Calculated properties

Calculations on a 2D sheet of InSb2Se (bilayer, parallel stacking, Sb over In) with mBEEF (remark: doubtful) yield an E_vac − EF of 5.57 eV. Calculations on Y3O3Te [R-3] with r2SCAN shifted to the HSE06 gap yield an ordinary index no at 589 nm (E ⊥ c) of 2.81 and a RI at 589 nm (along c) of 1.94. With PBEsol on HSE06 bands + SOC, we obtain for hole carriers in In7GaP8 [F-43m] a DOS effective mass including valley degeneracy at 300 K of 0.93 m_0, a band-edge effective density of states at T = 300 K of 2.3 ×10¹⁹ per cm³, a S (model, 1e18 cm⁻³, 300 K) of 450 μV K⁻¹, a modeled maximum power factor at 300 K of 22 μW/(cm K²), a high-frequency dielectric constant of 9.50 and a static dielectric constant of 12.4. With r2SCAN, we obtain for K4LiMgTaNiAs4 [I222] a magnetic moment of 0.00 Bohr magnetons per atom. Calculations on Rb2TeS [Pnma] with r2SCAN+rVV10 yield a Rb 4p orbital occupancy per atom of 6.0, a centroid of the occupied Rb 4p PDOS (E_VBM = 0) of -11.10 eV, a Te 5s orbital occupancy per atom of 1.9, a centroid of the occupied Te 5s PDOS (E_VBM = 0) of -9.86 eV, a Te 5p orbital occupancy per atom of 4.6 and a centroid of the occupied Te 5p PDOS (E_VBM = 0) of -1.47 eV. Calculations on Tl2FeCl4 [P21] with r2SCAN+U+rVV10 yield a largest sphere-integrated spin magnetic moment of 3.46 Bohr magnetons, an average spin splitting in the highest 1 eV of occupied states of 0.010 eV, a mean spin splitting ⟨ΔEs⟩ of the empty bands (lowest 1 eV) of 0.012 eV and an energy by which the best altermagnetic configuration is favored over the best non-altermagnetic one of -0.3 meV per magnetic atom. Calculations on Lu2W3O12 [Pba2] with r2SCANh yield a calculated E_gap of 5.58 eV. Calculations on Ga2Se2S [Imm2] with HSE06 yield a calculated E_gap of 2.44 eV. With r2SCAN+rVV10, we obtain for C9H12N8 [P-1] a splitting of the top two valence bands of 0.01 eV. Calculations on SrCaLa4In2N2 [I4/mmm] with HISS yield a V/N of 26.9 Å³ per atom. Calculations on NaLi2InP2 [P-3m1] with PBEsol (remark: doubtful) yield an ε∞ (isotropic average) of 13.30 and a mean long-wavelength refractive index of 3.647. With HSE06, we obtain for Dy3ONS2 [C2/m] (remark: 4f levels left out) a calculated E_gap of 3.18 eV. With MACE-MPA-0 (machine-learned potential), we obtain for CrCu5 [Cmmm] (remark: not the ground state) a V/N of 12.6 Å³ per atom. With r2SCAN, we obtain for LiIO2F2 [Cmcm] an EFG Vzz (F) of 12.9 ×10²¹ V/m² and an electric field gradient asymmetry η at the fluorine nucleus of 0.25. Calculations on electrons in the conduction band of brannerite-type MgV2O6 with HSE06 + SOC yield a peak relaxation-time-normalized power factor at 300 K of 25 ×10¹⁰ W/(m K² s), a peak relaxation-time-normalized power factor at 600 K of 43 ×10¹⁰ W/(m K² s) and a peak relaxation-time-normalized power factor at 900 K of 52 ×10¹⁰ W/(m K² s). Calculations on WNi5Zn4 [P4/mmm] with r2SCAN yield a stiffness coefficient c11 of 314 GPa, a stiffness coefficient c12 of 105 GPa, a stiffness coefficient c13 of 160 GPa, a stiffness coefficient c33 of 224 GPa, a stiffness coefficient c44 of 131 GPa and a stiffness coefficient c66 of 67.3 GPa. Calculations on electrons in the conduction band of Ag2CuTaTe4 [P-42m] with r2SCAN + SOC (remark: The undoped crystal's own electrons and holes change the coefficient by 10 μV/K or more up to 10¹⁸ per cm³ at 900 K, and the second set's often at heavier doping and lower temperature too. Those values hang on the gap, and on giving electrons and holes the same relaxation time. r2SCAN usually makes a gap too narrow. HSE06 gives these bands a gap of 1.63 eV) yield a S (900 K, doping 1e+18 cm⁻³) of -698 μV K⁻¹, a S (900 K, doping 1e+19 cm⁻³) of -534 μV K⁻¹, a S (900 K, doping 1e+20 cm⁻³) of -337 μV K⁻¹ and a S (900 K, doping 1e+21 cm⁻³) of -149 μV K⁻¹. With r2SCAN+rVV10, we obtain for La6NiRu2Cl3 [C2/m] a V/N of 27.2 Å³ per atom. Calculations on Ag2TeS3 [C2/c] with r2SCAN yield an imaginary part of the interband dielectric function at 0.5 eV of 9.7, an imaginary part of the interband dielectric function at 0.75 eV of 9.3, an imaginary part of the interband dielectric function at 1 eV of 11, an imaginary part of the interband dielectric function at 1.25 eV of 11, an imaginary part of the interband dielectric function at 1.5 eV of 17 and an imaginary part of the interband dielectric function at 2 eV of 24. With r2SCAN, we obtain for La2Ru5B4 [Fmmm] (remark: metallic, and in good metals electrons carry most of the heat) a bulk/shear modulus ratio of 2.54, a longitudinal elastic wave velocity (vl) of 5.61 km s⁻¹, a S-wave velocity VS of 2.85 km s⁻¹, an average acoustic velocity of 3.20 km s⁻¹, a Debye temperature (ΘD) of 391 K and a κph,min of 1.1 W/(m·K). In the lab, it shows a Debye temperature of 369 K (Sr2Rh5B4-type orthorhombic, ceramic, calorimetric, heat capacity). With r2SCAN, we obtain for W7Mo5 [C2/m] a mean W Bader volume of 16.3 Å3 and a mean Mo Bader volume of 15.1 Å3. With r2SCAN+U, we obtain for Ba3Fe3NbSi2O14 [P321] an enthalpy of formation of -2.79 eV/atom. Calculations on Ca on Ga's site next to Cl on O's site in beta-Ga2O3 [C2/m] with PBE0 yield an E(+/2+) - E_VBM of 0.71 eV and an E(0/+) - E_VBM of 0.87 eV. Calculations on KCuO2 [Cmcm] with r2SCAN + SOC (remark: The undoped crystal's own electrons and holes change the coefficient by 10 μV/K or more up to 10¹⁸ per cm³ at 900 K, and the second set's often at heavier doping and lower temperature too. Those values hang on the gap, and on giving electrons and holes the same relaxation time. r2SCAN usually makes a gap too narrow. HSE06 gives these bands a gap of 2.97 eV) yield a Seebeck coefficient α at 600 K without doping of -389 μV K⁻¹ and a Seebeck coefficient α at 900 K without doping of -259 μV K⁻¹. Calculations on La3Zn2Si2 [Immm] with r2SCAN (remark: metallic, and in good metals electrons carry most of the heat) yield a bulk/shear modulus ratio of 1.57, a longitudinal elastic wave velocity (vl) of 4.61 km s⁻¹, a S-wave velocity VS of 2.71 km s⁻¹, an average acoustic velocity of 3.00 km s⁻¹, a Debye temperature (ΘD) of 305 K and a κph,min of 0.65 W/(m·K). With HSE06, we obtain for C4H8F2O6Pb2S2 [C2/c] a calculated direct band gap of 5.92 eV, a calculated band gap in the presence of spin-orbit coupling of 5.32 eV and a calculated lowest direct bandgap including spin-orbit interaction of 5.37 eV. Calculations on Sc2Pd8P [Immm] with r2SCAN yield an intraband plasma frequency of 3.18 eV, an rms electron group velocity at EF of 4.19 ×10⁵ m/s, a λ × ρ0 of 22.1 ×10⁻¹⁶ Ω m², a lowest free-carrier plasma energy of 2.47 eV, a maximum plasma frequency of 3.68 eV and a ρ0λ along the best axis of 16.6 ×10⁻¹⁶ Ω m². With r2SCAN, we obtain for BiCuW2O8 [P-1] an EFG Vzz (Bi) of 21.3 ×10²¹ V/m², an electric field gradient asymmetry η at the bismuth nucleus of 0.48, a size of the Bi NMR quadrupolar coupling CQ of 217 MHz, a highest zero-field quadrupole resonance frequency of the Bi nuclei of 35.5 MHz, an EFG Vzz (Cu) of -8.12 ×10²¹ V/m² and an electric field gradient asymmetry η at the copper nucleus of 0.47. Calculations on BaPd12Ge6 [R-3m] with r2SCAN yield a calculated E_gap of 0.00 eV. Calculations on Pm-3m NdB6(111) on Cmcm CsCuO(110) with r2SCAN+rVV10 with HSE06 band edges (remark: this method failed a lab check: a barrier's change between two metals on one substrate; 4f levels left out) yield an electron injection barrier of 1.52 eV and a hole injection barrier of 0.67 eV. With r2SCAN, we obtain for a neutral Ba vacancy in Ba2Sc2O5 [Ima2] (remark: unsure) a net magnetic moment of the vacancy supercell relative to the pristine supercell of 0.00 Bohr magnetons. Calculations on hole carriers in PtSi3P2 [P1] with HSE06 + SOC yield a maximum power factor divided by relaxation time at 300 K with a Seebeck coefficient magnitude of at least 100 μV/K of 9.8 ×10¹⁰ W/(m K² s).